First-principles data

Compound; Symmetry; Case; Functional; Remark; Result; expt.
Ti2BiSe; P21/c, monoclinic; -; r2SCAN; -; "3d-projected electron count per Ti site in the occupied bands 3.0; occupied Ti 3d band centre relative to EF -1.80 eV; 6s-projected electron count per Bi site in the occupied bands 1.7; occupied Bi 6s band centre relative to EF -11.24 eV; 6p-projected electron count per Bi site in the occupied bands 3.7; occupied Bi 6p band centre relative to EF -2.78 eV"; -
GaAlB2Sb4; Pmm2; -; r2SCAN; -; min. optical phonon freq. at Γ (imag. as negative) 64.37 cm⁻¹; -
Al2O3–SiO2–La2O3 glass (60 mol% Al2O3, 33.3 mol% SiO2, 6.7 mol% La2O3); -; -; r2SCAN; a learned potential made the glass; computed bandgap energy with band tails included 4.253 eV; -
Zn2Al2Sn; I4/mmm, tetragonal; -; r2SCAN; -; "ωp 8.71 eV; r.m.s. Fermi speed 12.1 ×10⁵ m/s; electrical resistivity times electron MFP 8.30 ×10⁻¹⁶ Ω m²; ωp,min 7.59 eV; maximum plasma frequency 9.22 eV; ρ0λ along the best axis 7.66 ×10⁻¹⁶ Ω m²"; -
ZnV3O(PO4)3; P21/m; -; r2SCAN+U shifted to the HSE06 gap; -; "589 nm refractive index for polarization 23° off the c-axis 1.81; index of refraction along b at a wavelength of 589 nm 1.81; index of refraction at 34° to the a-axis for a wavelength of 589 nm 1.88"; -
ScN; P-6m2, hexagonal; -; PET-OMat-S (machine-learned potential); -; volume 11.9 Å^3/atom; ScN (Fm-3m): volume = 11.39 Å³/atom (diffraction)
TlV4O10; P-1; -; r2SCAN+U; -; "modulus of elasticity in shear 31.1 GPa; E 80.5 GPa; Poisson coefficient 0.29; ρ 4.62 g/cm3; bulk modulus −V(∂P/∂V) 45.9 GPa; elastic anisotropy index Aᵁ 2.8"; -
Ti3O3N2; Cmcm, orthorhombic; neutral vacancy on the titanium sublattice (VTi), Wyckoff 4c, x = 0, y = 0.2, z = 0.25, titanium-rich; r2SCAN; -; formation energy 8.72 eV; -
Rb2ZrAs2S6; P-3, trigonal; -; r2SCAN+rVV10; -; elastic stiffness constant C15 2.8 GPa; -
CsIn2PuI6; P1, triclinic; -; r2SCAN+rVV10; -; energy offset ΔE to the next same-spin valence band 0.13 eV; -
Ca3EuMn2O8; P4mm, tetragonal; -; r2SCAN+U; -; "Mn–O nearest-neighbor distance 1.88 Å; Ca–O nearest-neighbor distance 2.23 Å; Eu–O nearest-neighbor distance 2.26 Å"; -
Cd3PCl3; P-3m1, trigonal; -; r2SCAN+rVV10; -; "one-dimensional r.m.s. amplitude of vibration of cadmium atoms at 298 K 0.157 Å; one-dimensional r.m.s. amplitude of vibration of phosphorus atoms at 298 K 0.117 Å; one-dimensional r.m.s. amplitude of vibration of chlorine atoms at 298 K 0.141 Å"; -
In2SnTe4; I-4, tetragonal; -; r2SCAN and r2SCAN+rVV10; -; highest longitudinal-optic (LO) polar mode frequency 182 cm⁻¹; -
Fr5AgO2Se; P4/mmm, tetragonal; -; r2SCAN+rVV10; -; "computed minimum vertical gap between the valence and conduction bands 0.92 eV; computed electronic band gap Eg with SOC included 0.91 eV; computed SOC-corrected minimum direct gap 0.94 eV"; -
PrOBr; P4/nmm, tetragonal; magnesium incorporated on the praseodymium sublattice (MgPr), defect formation energy minimized over growth conditions; r2SCAN+rVV10 with HSE06 band edges; -; "defect formation energy of the +1 charge state for EF at the valence band edge 2.84 eV; defect formation energy of the 0 charge state for EF at the valence band edge 3.01 eV; defect formation energy of the -1 charge state for EF at the valence band edge 3.72 eV"; -
Gd10S19; P42/n, tetragonal; -; r2SCAN shifted to the HSE06 gap; -; "computed absorption threshold measured from the band-gap energy 0.94 eV; direct-transition absorption onset at α = 10 × 10⁴ cm⁻¹ 2.40 eV; direct absorption coefficient at 589 nm 0.36 per μm; ideal solar cell efficiency η (thickness L = 0.5 μm, direct absorption) 11.0 %"; -
Cu2Sb2Se5; C2/m, monoclinic; freestanding sheet, 1 monolayer; rVV10; -; cleavage energy Ecl 0.43 J/m^2; -
LaCuZnAs2; P3m1, trigonal; -; r2SCAN shifted to the HSE06 gap; -; "n(0) 3.92; clamped-ion dielectric permittivity ε(∞) 15.4; n at 589 nm 4.21; optical anisotropy Δn in the long-wavelength limit 0.107; optical birefringence at 589 nm 0.406; direct-transition absorption onset at α = 1 × 10⁴ cm⁻¹ 1.22 eV"; -
Ni2Rh4IrPt2; C2/m, monoclinic; -; r2SCAN; -; "magnetization 0.44 T; spin polarization at the Fermi level -6 %"; -
ordered W0.5Mo0.5; Cmmm, orthorhombic; -; r2SCAN; -; "modulus of elasticity in shear 144 GPa; E 372 GPa"; -
Ba5In2Al2IrO13Cl; P63/mmc; -; r2SCAN shifted to the HSE06 gap; -; "n(0) 1.99; clamped-ion dielectric permittivity ε(∞) 3.96; n at 589 nm 2.10; optical anisotropy Δn in the long-wavelength limit 0.062; optical birefringence at 589 nm 0.186; direct-transition absorption onset at α = 1 × 10⁴ cm⁻¹ 1.82 eV"; -
Ca2P2S6; C2/m; -; a hybrid's calculation of manganese's light (HSE06 ΔSCF on r2SCAN+U's structure, scaled to measurement); -; luminescence energy of divalent manganese 1.556 eV; -
NaNd3Te4; P63/mmc, hexagonal; -; r2SCAN+rVV10, with independent particles; -; "film k at 193 nm 1.93; film RI at 193 nm 1.71"; -
(H3O)2HfF6; P-3m1, trigonal; -; r2SCAN+rVV10 shifted to the HSE06 gap; -; "n(0) 1.37; clamped-ion dielectric permittivity ε(∞) 1.87; n at 589 nm 1.37; optical anisotropy Δn in the long-wavelength limit 0.027; optical birefringence at 589 nm 0.028; Vd 94"; -
SrCaAgSb; F-43m, cubic; -; HSE06; -; "computed minimum vertical gap between the valence and conduction bands 0.24 eV; computed electronic band gap Eg with SOC included 0.16 eV; computed SOC-corrected minimum direct gap 0.19 eV"; -
SrZnO2; Pna21; -; r2SCAN; -; energy offset between the first and second valence bands 0.00 eV; -
Ag3MnS4; I-42m, tetragonal; -; r2SCAN; -; "magnetization 0.13 T; spin polarization at the Fermi level 96 %"; -
C20H22F4I2N4O2; P-1, triclinic; -; HSE06; -; "computed minimum vertical gap between the valence and conduction bands 4.22 eV; computed electronic band gap Eg with SOC included 3.88 eV; computed SOC-corrected minimum direct gap 3.97 eV"; -
C11H8O3; C2/c, monoclinic; -; HSE06; -; computed Eg 3.01 eV; -
La2Rh4GaSn3; P-4m2, tetragonal; -; HSE06; -; density of electronic states g(E) within roughly 0.4 eV on either side of the Fermi level 0.539 states/eV per atom; -
CsTlUBr6; P-31c, trigonal; -; r2SCAN+U; -; hole effective mass in the ab plane 4.0 m_e; -
BaMnV2O8; P-3; -; r2SCAN+U; -; total magnetic moment per atom 0.25 μB per atom; -